We ran HSE06 on ZnInGaS4 (I-4) and found that its calculated lowest direct bandgap is 3.02 eV. When Tl₄PbTe₃ (I4/mcm) is calculated with HSE06+D3, the calculated lowest direct bandgap is 0.16 eV. Measurements on Tl4PbTe3 (I4/mcm) find a band gap of 0.19 eV (tetragonal, single crystal, ellipsometry / UV-vis diffuse reflectance). We ran HSE06 on TlSnIF₂ (P2₁/m) and found that its calculated lowest direct bandgap is 3.22 eV, its calculated E_gap with SO coupling is 2.79 eV and its calculated lowest direct bandgap including spin-orbit interaction is 2.99 eV. We ran HSE06 on Rb₂NpI₂Br₄ (C2/m) and found that its calculated lowest direct bandgap is 2.80 eV. When MgHg2Se3 (Imm2) is calculated with r²SCAN, the calculated lowest direct bandgap is 0.49 eV. We ran HSE06 on Tl₂AgScCl₆ (R-3) and found that its calculated lowest direct bandgap is 4.63 eV, its calculated E_gap with SO coupling is 4.43 eV and its calculated lowest direct bandgap including spin-orbit interaction is 4.48 eV. We ran HSE06 on suolunite (Ca2Si2O5(OH)2·H2O) (Fdd2) and found that its calculated lowest direct bandgap is 7.17 eV. When RbSnBrCl2 (P21/m) is calculated with r2SCAN+rVV10, the calculated lowest direct bandgap is 3.15 eV and the calculated E_gap with SO coupling is 3.05 eV. When Hf3SnO8 (P-1) is calculated with HSE06, the calculated lowest direct bandgap is 4.99 eV. When Pb₄Te₂SeS (P2/m) is calculated with HSE06, the calculated lowest direct bandgap is 0.91 eV, the calculated E_gap with SO coupling is 0.19 eV and the calculated lowest direct bandgap including spin-orbit interaction is 0.19 eV. When BaZn(CO3)F2 (P63/m) is calculated with HSE06, the calculated lowest direct bandgap is 7.11 eV, the crystallographic density D_x is 4.88 g/cm3 and the formation energy ΔE_cp relative to the most competing phases is 6 meV/atom. We ran HSE06 on ordered MgSe₀.₅S₀.₅ (P-4m2) and found that its calculated lowest direct bandgap is 3.86 eV.